Calculated properties

Compound & Space group & Functional & Remark & K/μ & Longitudinal elastic wave velocity (vl) [km/s] & Shear sound velocity [km/s] & Mean sound speed [km/s] & Debye temperature [K] & Minimal lattice thermal conductivity (k_min) [W/(m·K)] & measured \\
\hline
TaV4Mo & F-43m & r²SCAN & metallic, and in good metals electrons carry most of the heat & 2.66 & 6.03 & 3.02 & 3.39 & 413 & 1.1 & - \\
Y8Sn5Sb & I-4 & r²SCAN & metallic, and in good metals electrons carry most of the heat & 1.78 & 4.36 & 2.47 & 2.75 & 268 & 0.55 & - \\
HfGeSe4 & Cmc2_1 & r²SCAN+rVV10 & - & 1.43 & 3.09 & 1.86 & 2.05 & 211 & 0.45 & - \\
TiTaMnRu & P4mm & r²SCAN & metallic, and in good metals electrons carry most of the heat & 1.97 & 5.97 & 3.29 & 3.66 & 449 & 1.2 & - \\
Mg2Ga2Te2S3 & P-3m1 & r²SCAN+rVV10 & - & 1.63 & 4.02 & 2.33 & 2.59 & 268 & 0.58 & - \\
W4MoCr5 & P4/mmm & r²SCAN & metallic, and in good metals electrons carry most of the heat & 2.03 & 5.94 & 3.24 & 3.61 & 450 & 1.2 & - \\
Zr5Ti & P-62m & r²SCAN & metallic, and in good metals electrons carry most of the heat & 2.33 & 4.96 & 2.59 & 2.90 & 306 & 0.71 & - \\
ScCu3Zn2 & P6_3/mmc & r²SCAN & metallic, and in good metals electrons carry most of the heat & 3.02 & 4.80 & 2.30 & 2.58 & 318 & 0.89 & - \\
La2MnCuAs2O2 & P-4m2 & r²SCAN & metallic, and in good metals electrons carry most of the heat & 1.94 & 4.55 & 2.52 & 2.80 & 315 & 0.76 & - \\
YCu2ZnGa & Imm2 & r²SCAN & metallic, and in good metals electrons carry most of the heat & 5.88 & 4.15 & 1.54 & 1.75 & 204 & 0.61 & - \\
BaZnV2O7 & P2_1/c & r²SCAN & - & 2.31 & 4.33 & 2.27 & 2.53 & 312 & 0.84 & - \\
Ca2LaZn4Si4 & Immm & r²SCAN & metallic, and in good metals electrons carry most of the heat & 1.45 & 5.62 & 3.37 & 3.73 & 409 & 0.94 & - \\
Nb3Ru4Zn & P4/mmm & r²SCAN & metallic, and in good metals electrons carry most of the heat & 2.48 & 6.06 & 3.10 & 3.47 & 418 & 1.1 & - \\
Y3ScC2S2 & P3m1 & r²SCAN & - & 1.45 & 6.97 & 4.17 & 4.62 & 522 & 1.2 & - \\
EuClF & P4/nmm & r²SCAN & - & 2.00 & 3.98 & 2.18 & 2.43 & 269 & 0.64 & - \\
Rh2O3(II)-type Fe2O3 & Pbcn & r²SCAN+U & - & 2.24 & 7.98 & 4.22 & 4.72 & 655 & 2.0 & Fe2O3 (R-3c): Debye temperature = 660 K (calorimetric, low-temperature limit); Fe2O3 (corundum, R-3c): longitudinal speed of sound = 7.901 km/s (ceramic, ultrasonic measurement); Fe2O3 (hematite, R-3c): transverse speed of sound = 4.27 km/s \\
sinnerite (Cu6As4S9) & - & r²SCAN & - & 2.21 & 4.84 & 2.57 & 2.87 & 320 & 0.78 & - \\
InCrF6 & R-3 & r²SCAN+U & - & 0.95 & 4.03 & 2.67 & 2.92 & 369 & 0.94 & - \\
Zr3Rh2PdZnIn2 & Amm2 & r²SCAN & metallic, and in good metals electrons carry most of the heat & 2.86 & 4.78 & 2.33 & 2.62 & 296 & 0.75 & - \\
BiFe(SeO3)3 & P2_12_12_1 & r²SCAN+U & - & 1.90 & 3.90 & 2.17 & 2.41 & 290 & 0.74 & - \\
CdZnTeSe & P3m1 & r²SCAN+rVV10 & - & 2.82 & 3.60 & 1.77 & 1.99 & 194 & 0.43 & - \\
Sn4BiSb & Pmmm & r²SCAN+rVV10 & metallic, and in good metals electrons carry most of the heat & 2.51 & 3.30 & 1.68 & 1.89 & 184 & 0.40 & - \\
C9H9N3O4 & P-1 & r²SCAN+rVV10 & - & 2.46 & 3.95 & 2.03 & 2.27 & 320 & 0.99 & - \\
La3Y2Ag3 & Immm & r²SCAN & metallic, and in good metals electrons carry most of the heat & 2.50 & 3.38 & 1.73 & 1.93 & 187 & 0.40 & - \\
Mn3Fe(PO4)4 & Pm & r²SCAN+U & - & 1.32 & 5.44 & 3.34 & 3.69 & 487 & 1.3 & - \\
TaNb14Mo & P4/mmm & r²SCAN & metallic, and in good metals electrons carry most of the heat & 8.48 & 4.78 & 1.53 & 1.74 & 198 & 0.64 & - \\
MnIr3 & P63/mmc & r²SCAN & metallic, and in good metals electrons carry most of the heat & 2.13 & 4.92 & 2.64 & 2.95 & 365 & 0.98 & - \\
Y2NiAu3Al4 & P-4m2 & r²SCAN & metallic, and in good metals electrons carry most of the heat & 2.98 & 4.45 & 2.14 & 2.41 & 270 & 0.69 & - \\
YFeIrO6 & P-31c & r²SCAN+U & - & 2.27 & 6.25 & 3.29 & 3.68 & 485 & 1.4 & - \\
Ti3Mn2Au & P4/mmm & r²SCAN & metallic, and in good metals electrons carry most of the heat & 1.92 & 4.26 & 2.36 & 2.63 & 315 & 0.81 & - \\
La6OsI10 & P-1 & r²SCAN+rVV10 & - & 1.76 & 2.36 & 1.34 & 1.49 & 128 & 0.23 & - \\
Sc6MgHf & P4/mmm & r²SCAN & metallic, and in good metals electrons carry most of the heat & 1.81 & 4.96 & 2.80 & 3.11 & 320 & 0.70 & - \\